Simulation summary

With r2SCAN, we obtain for SrIn3 in P63/mmc an E$_{form}$ of -0.43 eV per atom. Calculations on hexagonal MgAgSb in P$\bar{6}$2m, No. 189 with r2SCAN yield an E$_{form}$ of -0.20 eV per atom. With HSE06, we obtain for hexagonal YPtP in P6$_{3}$/mmc, No. 194 an E$_{form}$ of -1.54 eV per atom. Calculations on tetragonal Sr$_{2}$ZnN$_{2}$ in I4/mmm, No. 139 with HSE06 yield an E$_{form}$ of -0.53 eV per atom. With HSE06, we obtain for thortveitite-type Lu$_{2}$Si$_{2}$O$_{7}$ an E$_{form}$ of -3.35 eV per atom. With r2SCAN, we obtain for tetragonal WSi$_{2}$ an E$_{form}$ of -0.31 eV per atom. In the lab, WSi2 (I4/mmm) shows a formation enthalpy of -22 kcal/mol (C11 tetragonal). With PBE, we obtain for LaMnO3 in Fdd2 an E$_{form}$ of -2.44 eV per atom. When LaMnO3 (Pnma) is measured, the formation enthalpy is -1425 kJ/mol (298.15 K, experimental standard enthalpy). Calculations on NaRhPbH6 in F-43m with r2SCAN yield an E$_{form}$ of -0.15 eV per atom. Calculations on tetragonal TiHfC$_{2}$ in I4$_{1}$/amd, No. 141 with PBE (remark: doubtful: it includes the strain energy of another functional's geometry) yield an E$_{form}$ of -0.86 eV per atom. With r2SCAN, we obtain for hexagonal WBeB in P6$_{3}$/mmc, No. 194 an E$_{form}$ of -0.28 eV per atom. With r2SCAN, we obtain for orthorhombic Ge$_{4}$Ir$_{6}$As$_{4}$S$_{9}$ in Cmc2$_{1}$, No. 36 an E$_{form}$ of -0.60 eV per atom. Calculations on hexagonal Mn$_{6}$IrGa in P$\bar{6}$m2, No. 187 with r2SCAN yield an E$_{form}$ of -0.26 eV per atom. Calculations on tetragonal Fe$_{4}$Pt$_{3}$Au in P4/mmm, No. 123 with PBE yield an E$_{form}$ of -0.14 eV per atom. Calculations on orthorhombic YNiAl$_{3}$ in Pnma, No. 62 with r2SCAN yield an E$_{form}$ of -0.63 eV per atom. Experiment gives it a formation enthalpy of -299 kJ/mol (high-temperature direct synthesis calorimetry). With r2SCAN, we obtain for orthorhombic TaMoBC in Cmcm, No. 63 an E$_{form}$ of -0.66 eV per atom. With vdW-DF-cx, we obtain for hexagonal NbSbS$_{2}$ in P6$_{3}$/mmc, No. 194 an E$_{form}$ of -0.88 eV per atom. Calculations on monoclinic YHfF$_{7}$ in P2$_{1}$, No. 4 with r2SCAN yield an E$_{form}$ of -4.25 eV per atom. Calculations on tetragonal Na$_{3}$VSe$_{4}$ in P$\bar{4}$2$_{1}$c, No. 114 with PBE yield an E$_{form}$ of -0.91 eV per atom. Calculations on tetragonal RbNaHI in P4mm, No. 99 with PBE yield an E$_{form}$ of -0.78 eV per atom. With PBE, we obtain for monoclinic Cu$_{5}$Si$_{2}$S$_{7}$ in C2, No. 5 an E$_{form}$ of -0.34 eV per atom. Calculations on layered hexagonal AlN in P6$_{3}$/mmc, No. 194 with HSE06 yield an E$_{form}$ of -1.40 eV per atom. Experiment gives AlN (P63mc) a formation enthalpy of -76.1 kcal/mol (298 K, dissociation pressure). With r2SCAN, we obtain for A15 V$_{3}$Pt in Pm$\bar{3}$n, No. 223 an E$_{form}$ of -0.49 eV per atom. With PBE, we obtain for cubic Tb$_{2}$PdAg in Fm$\bar{3}$m, No. 225 an E$_{form}$ of -0.59 eV per atom. With r2SCAN, we obtain for tetragonal Mg$_{6}$PdPt in P4/mmm, No. 123 an E$_{form}$ of -0.45 eV per atom. With HSE06, we obtain for orthorhombic Ba$_{3}$SnO$_{4}$(O$_{2}$) in Cmmm, No. 65 an E$_{form}$ of -2.22 eV per atom. Calculations on tetragonal TiRuNiSi$_{2}$ in I$\bar{4}$m2, No. 119 with LDA yield an E$_{form}$ of -0.62 eV per atom. With r2SCAN+rVV10, we obtain for tetragonal CsSnBr$_{3}$ in P4/mbm, No. 127 an E$_{form}$ of -1.35 eV per atom. With r2SCAN, we obtain for cubic Li2TlN in Fm-3m an E$_{form}$ of 0.37 eV per atom. Calculations on monoclinic Li$_{5}$Fe$_{2}$O$_{7}$ in C2/c, No. 15 with r2SCAN+U yield an E$_{form}$ of -1.82 eV per atom. With r2SCAN, we obtain for Ca4Ti3GeO12 in P21/c an E$_{form}$ of -3.21 eV per atom. Calculations on tetragonal SrCuPH in P4/nmm, No. 129 with r2SCAN yield an E$_{form}$ of -0.66 eV per atom. Calculations on hexagonal Ti$_{3}$InB$_{4}$ in P$\bar{6}$m2, No. 187 with r2SCAN yield an E$_{form}$ of -0.91 eV per atom.